Q: What does vdW-DF3-opt2 give for KV2O13I3 [Ima2]?
A: The mean atomic volume is 14.6 A^3/atom.
When it is measured, the volume is 15.30 Å³/atom (293 K, diffraction).

Task: estimate the r2SCAN meta-GGA result for a H interstitial defect in PbPt2Y2Sm3 [I-42m] (remark: 4f moments left out).
Answer: H binding energy (one added atom) 1.20 eV, volume change on inserting one H atom 0.0 Å^3 and difference in total cell magnetic moment (with minus without one interstitial H atom) 0.00 μ_B